Simulation summary

Calculations on the complex formed by a Ca substitutional on Hf and a N substitutional on O in monoclinic hafnium dioxide in P21/c, no. 14 with PBE0 (remark: the host may rearrange around Ca_Hf–N_O(+5); Ca_Hf–N_O(+5) may not be converged; the host may rearrange around Ca_Hf–N_O(+4); Ca_Hf–N_O(+4) may not be converged) yield a transition level above valence band (+5/+4) of 0.55 eV.
Calculations on 15R-silicon carbide (at 15 GPa) with PBEsol yield a volume of 9.7 Å³/atom. When SiC (P3m1) at ambient pressure is measured, the volume is 10.34 Å³/atom (diffraction).
Calculations on Li2MnVF6 (lithium manganese vanadium fluoride) in R3, no. 146 with r²SCAN+U yield a volume of 11.0 Å³/atom.
Calculations on delafossite CoPdO2 in R-3m with r²SCAN+U yield a mean phonon frequency of 427 cm-1, a Debye temperature of the mean phonon frequency of 819 K, a widest phonon gap of 62 cm-1, a zero point energy of 79.4 meV/atom and an isochoric specific heat at 298 K of 0.351 J/(g K). As measured, it has a Debye temperature of 340 K (in the basal plane, from in-plane resistivity).